r2SCANh predicts that Li2SnSrTe4 (I-42m, no. 121) has a mean atomic volume of 32.2 Å³/atom.
r2SCAN meta-GGA gives Ca6Cr2HN6 (R-3, no. 148) a hole effective mass in the ab plane of 5.8 m₀ and a hole effective mass along [001] of 11 m₀.
r2SCAN+SOC predicts that CB electrons in BaBi2O6 (Fddd, no. 70) has a thermopower S with 1e+18 carriers/cm³ at 900 K of -544 μV K⁻¹, a thermopower S with 1e+19 carriers/cm³ at 900 K of -348 μV K⁻¹ and a thermopower S with 1e+20 carriers/cm³ at 900 K of -166 μV K⁻¹.
HSE06 hybrid DFT gives a Zn interstitial defect (Zn_i) in amorphous silicon-oxygen (33.3 at.% Si and 66.7 at.% O) (average over sites) (remark: this method missed its lab check; a learned potential made the glass; HSE06 spreads holes too much in silica) a +2 → +1 charge transition level above the valence band top, atoms fixed in the relaxed structure of charge state +2 of 5.00 eV, an EC − Et, vertical transition +2 → +1 of 2.49 eV, a +1 → +2 charge transition level above the valence band top, atoms fixed in the relaxed structure of charge state +1 of 0.67 eV, an EC − Et, vertical transition +1 → +2 of 6.83 eV, a +1 → 0 charge transition level above the valence band top, atoms fixed in the relaxed structure of charge state +1 of 5.23 eV and an EC − Et, vertical transition +1 → 0 of 2.26 eV.
r2SCAN+rVV10 shifted to the HSE06 gap predicts that Cl5CsPa (C2/c, no. 15) has an energy at which direct absorption first reaches 1 per micrometre of 4.53 eV, a calculated absorption edge offset above Eg of 1.23 eV, an energy at which direct absorption first reaches 10 per micrometre of 6.51 eV, a direct optical absorption coefficient α at λ = 589 nm of 0.00 per μm and a maximum theoretical PV efficiency for a 0.5-micrometer-thick absorber (direct absorption only) of 0.3 %.
PET-MAD-S 1.6 (machine-learned potential) gives As4SiSnZn2 (I-42m, no. 121) a c44 of 49.81 GPa, a Poisson's ratio (Voigt–Reuss–Hill average) of 0.249, a longitudinal acoustic velocity (polycrystalline average) of 4.678 km/s, a vt (polycrystal) of 2.703 km/s and a Debye temperature derived from elastic moduli of 312.9 K.
In the lab, ClLaS (Pbcm) shows a volume of 28.01 Å³/atom (diffraction). r2SCAN meta-GGA gives ClLaS (Pnma, no. 62) a mean atomic volume of 24.1 Å³/atom.
r2SCAN meta-GGA gives InO6VZn2 (C2/c, no. 15) a nearest-neighbour bond length d(V–O) of 1.67 Å, a nearest-neighbour bond length d(Zn–O) of 2.00 Å and a nearest-neighbour bond length d(In–O) of 2.10 Å.